Calculated properties

We ran r²SCAN+rVV10 on C9H12N4O in P21, #4 and found that its bulk modulus is 13 GPa.
When GdCu2O4 in I41/a is calculated with r²SCAN, the bulk modulus is 172 GPa.
When thiospinel ZnCo2S4 is calculated with r²SCAN, the bulk modulus is 117 GPa.
We ran r²SCAN on LaCo2SnSb in P4/nmm, #129 and found that its bulk modulus is 103 GPa.
When Fe2V2O7 in C2/c, #15 is calculated with r²SCAN+U, the bulk modulus is 61 GPa.
When BaAgTeF in P4/nmm, #129 is calculated with r²SCAN, the bulk modulus is 46 GPa.
We ran r²SCAN on X1-La2SiO5 and found that its bulk modulus is 101 GPa.
We ran r²SCAN on NiCuSn4 in P4/mmm, #123 and found that its bulk modulus is 82 GPa.
When VIrSn in F-43m is calculated with r²SCAN, the bulk modulus is 180 GPa.
When RbKLiP in P21/m is calculated with SevenNet-l3i5 (machine-learned potential), the bulk modulus is 18 GPa.
We ran r²SCAN+rVV10 on C16H12BrNO in P-1, #2 and found that its bulk modulus is 13 GPa.
We ran r²SCAN on Mn2Pd2ZnGa in P4/mmm and found that its bulk modulus is 117 GPa.
We ran r²SCAN+rVV10 on YSbSe in I4/mmm, #139 and found that its bulk modulus is 76 GPa.
When Pt3Te2 in R32 is calculated with HSE06, the bulk modulus is 117 GPa.
We ran r²SCAN+U on NaTiP2O7 in P21/c and found that its bulk modulus is 72 GPa.
When MgZnAl2Sb2Te2 in Pmn21 is calculated with r²SCAN, the bulk modulus is 48 GPa.
We ran r²SCAN on Sc6ZnTe2 in P-62m, #189 and found that its bulk modulus is 74 GPa.
We ran r²SCAN+rVV10 on HfTiO4 in P21212, #18 and found that its bulk modulus is 221 GPa. As measured, HfTiO4 (columbite-type (alpha-PbO2), disordered cations, Pbcn) has a bulk modulus of 147 GPa (ceramic, 300 K, high-pressure x-ray diffraction).
When Ra2Cu2VF12 in P-1, #2 is calculated with r²SCAN+U, the bulk modulus is 56 GPa.
We ran r²SCAN+rVV10 on Sr8SbAs5 in I-4 and found that its bulk modulus is 40 GPa.
When Ni2AuSi4 in R-3m, #166 is calculated with r²SCAN, the bulk modulus is 162 GPa.
When Ti2FePt9 in P4/mmm, #123 is calculated with r²SCAN, the bulk modulus is 255 GPa.
We ran r²SCAN on HfTaCo5Ni in Immm and found that its bulk modulus is 218 GPa.
We ran MACE-MPA-0 (machine-learned potential) on Mo3Ru2Cu3 in R32 and found that its bulk modulus is 240 GPa.
We ran r²SCAN on V4Fe5Al in P4/mmm, #123 and found that its bulk modulus is 111 GPa.
When YCu2Ga3 in C2/m is calculated with r²SCAN+rVV10, the bulk modulus is 107 GPa.
When B2 ScAu is calculated with r²SCAN, the bulk modulus is 117 GPa.
We ran r²SCAN+rVV10 on La2Ga2Te in R-3m, #166 and found that its bulk modulus is 64 GPa.
We ran r²SCAN on BaIr2Al3 in Cmcm, #63 and found that its bulk modulus is 111 GPa.
When Li2MgCdBiSb in Pmm2, #25 is calculated with PET-MAD-S 1.6 (machine-learned potential), the bulk modulus is 38 GPa.
We ran r²SCAN on TaW2Si6 in C222, #21 and found that its bulk modulus is 222 GPa.
We ran MACE-MPA-0 (machine-learned potential) on LaNiN in P42/mmc, #131 and found that its bulk modulus is 110 GPa.